Computed values

## La3Rh4Si4 (space group I-43m, no. 217)
DFT (r2SCAN) results
cell volume per atom: 19.6 Å³/atom

## Sc2InY2N5 (space group I4mm)
MS1 results
cell volume per atom: 13.2 Å³/atom

## Al2W (space group I4/mmm, no. 139)
DFT (PBEsol) results
cell volume per atom: 15.1 Å³/atom

## Ruddlesden-Popper Cr2O7Sr3 (space group I4/mmm, no. 139)
DFT (r2SCAN) results
cell volume per atom: 12.1 Å³/atom

## Pd3S4Y (space group Pm-3n, no. 223)
DFT (r2SCAN) results
cell volume per atom: 18.6 Å³/atom

## BaMoO6V (space group C2, no. 5)
r²SCAN+U results
cell volume per atom: 14.6 Å³/atom

## Cs2Ge2Se5 (space group C2/c, no. 15)
r²SCAN+rVV10 results
cell volume per atom: 34.7 Å³/atom

## C4NbW3 (space group Amm2, no. 38)
DFT (PBEsol) results
cell volume per atom: 10.5 Å³/atom

## ordered Sr0.25Ca0.75O (space group Pm-3m, no. 221), +2% biaxial strain in the (001) plane
rigid-ion Morse (force field) results
cell volume per atom: 15.0 Å³/atom

## Ca4CdSnPb (space group R-3m), 2 + 2 superlattice
DFT (PBEsol) results
cell volume per atom: 30.7 Å³/atom

## Cs2CoS2 (space group Ibam)
r²SCAN+rVV10 results
cell volume per atom: 30.7 Å³/atom

## RuSc2Zn3 (space group R-3m, no. 166)
DFT (r2SCAN) results
cell volume per atom: 16.2 Å³/atom

## Ce2CuGe6 (space group Amm2, no. 38)
DFT (r2SCAN) results
cell volume per atom: 20.7 Å³/atom
experimental value: volume 20.56 Å³/atom (diffraction)

## Mn4NbW (space group P-3m1, no. 164)
PET-MAD-S 1.6 (machine-learned potential) results
cell volume per atom: 12.5 Å³/atom

## Sb2SiTi5 (space group I4/mcm, no. 140)
DFT (r2SCAN) results
cell volume per atom: 17.3 Å³/atom

## BiF6K2Rb (space group R3, no. 146)
DFT (PBEsol) results
cell volume per atom: 20.8 Å³/atom

## Cd2Hg2SSe3 (space group Pm, no. 6)
HISS results
cell volume per atom: 27.8 Å³/atom

## Al3Te4 (space group R-3m)
r²SCAN+rVV10 results
cell volume per atom: 26.9 Å³/atom

## BaCl6CsU (space group P-31c, no. 163)
r²SCAN+U results
cell volume per atom: 41.4 Å³/atom

## Au2HgS2Se2Si (space group Fmm2, no. 42)
DFT (LDA) results
cell volume per atom: 22.6 Å³/atom

## Bi6GeTe10 (space group R-3m, no. 166)
r²SCAN+rVV10 results
cell volume per atom: 34.0 Å³/atom

## LiO6Rb5 (space group Imm2, no. 44)
hybrid DFT (HSE06) results
cell volume per atom: 21.5 Å³/atom

## Pb3S2Se2Sn (space group Pmm2, no. 25), +1.5% uniaxial strain along [100]
DFT (PBEsol) results
cell volume per atom: 26.7 Å³/atom

## Ga2MgMn2 (space group P4/mbm, no. 127)
DFT (r2SCAN) results
cell volume per atom: 15.8 Å³/atom